MACE-MPA-0 (machine-learned potential) gives Ti5In (space group #65) a formation energy of -0.09 eV/atom.
r2SCAN+rVV10 predicts that ordered In0.25Al0.75As (space group #215) has a volume of 23.9 Å³/atom.
r2SCAN with HSE06 band edges gives interstitial Se in chalcopyrite silver gallium diselenide a zero phonon line (electron capture at charge +1) of 1.04 eV, a relaxation energy (electron capture at charge +1) of 0.10 eV, an emission peak if radiative (electron capture at charge +1) of 0.94 eV and an emission width at 300 K (electron capture at charge +1) of 0.17 eV.
r2SCAN with HSE06 band edges gives a Ce substitutional on Ca in CaAlO(BO3) (space group #37) (in the growth that favours it most) (remark: further charges may be stable) a formation energy with Fermi level at valence band top (charge +2) of -5.98 eV, a formation energy with Fermi level at valence band top (charge +1) of -3.94 eV and a formation energy with Fermi level at valence band top (charge 0) of 1.97 eV.
r²SCAN predicts that YNb2Ru2 (space group #139) has a mean Bader basin volume (Y) of 16.4 Å³, a mean Bader basin volume (Nb) of 16.6 Å³ and a mean Bader basin volume (Ru) of 25.3 Å³.
GGA-PBEsol predicts that Pb4SSeTe2 (space group #160) has a lowest optical phonon at the zone centre (negative if imaginary) of 34.76 cm⁻¹.
rMS-RPBEl gives the (10-10) surface of Pt8Ag (space group P-31m) (8.3 Å film) (remark: doubtful: it includes the strain energy of another functional's geometry) a surface energy of 2.15 J/m2.
r²SCAN gives Y3NiPt2Pb3 (space group P-62m) a field gradient Vzz (Pb) of 9.68 ×10²¹ V/m² and a field gradient's asymmetry (Pb) of 0.88.
r²SCAN predicts that Pd2Cu3Zn3 (space group Pmmm) has a plasma frequency of 6.57 eV, a rms Fermi velocity of 8.09 ×10⁵ m/s, a resistivity times mean free path of 10.2 ×10⁻¹⁶ Ω m², a lowest plasma frequency of 5.63 eV, a highest plasma frequency of 7.35 eV and a resistivity times mean free path along best axis of 9.02 ×10⁻¹⁶ Ω m².
r2SCAN0 predicts that bytízite (Cu3SbSe3) has a formation energy of -0.32 eV/atom. As measured, Cu3SbSe3 (Pnma) has a formation enthalpy of -164 kJ/mol (powder, 298 K, EMF).
r2SCAN+SOC predicts that calcium chromite (space group #227) has an orbital moments (spins along a, Cr) of -0.025 μB.
r²SCAN predicts that RbAu4In6 (space group #187) has a formation energy of -0.33 eV/atom.